Computed values

| crystal | space group | case | method | theoretical band gap [eV] | experiment |
|---|---|---|---|---|---|
| C3H7ClFN | P2_1/c | - | HSE06 | 6.95 | - |
| Fe13Ge3 | Pm-3m | +0.75% uniaxial strain along [110] | HSEsol | 0.00 | - |
| AlGaSe3 | Cmc2_1 | two-dimensional structure, 2 layers | HSE06+D3 | 2.88 | - |
| NbPd6Sn | P4/mmm | - | r2SCAN | 0.00 | - |
| C10H8BrN3O2 | P21/m | +1% biaxial strain in the (001) plane | TPSSh | 3.19 | - |
| Ag1.125Cu1.875PS4 | Pmn2_1 | disordered solid solution | HSE06 | 2.30 | - |
| Al3PdSi2Y3 | P-62m | - | HSE06 | 0.00 | - |
| hcp Mg | - | -3.6% uniaxial strain along [11-20], other dimensions held | PBEsol | 0.00 | unstrained Mg (P63/mmc): band gap 0 eV (a metal, no gap) |
| Al2O3 | Pna21 | - | HSE06 | 7.00 | Al2O3 (phase not stated): band gap 8.9 eV |
| Br3OU | C2/m | - | HSE06 | 2.50 | - |
| La4CuZn | P4/mmm | (110) surface, 5.2 Å film | PBEsol | 0.00 | - |
| Pd3Au2Sn2 | C2/m | - | HSE06 | 0.00 | - |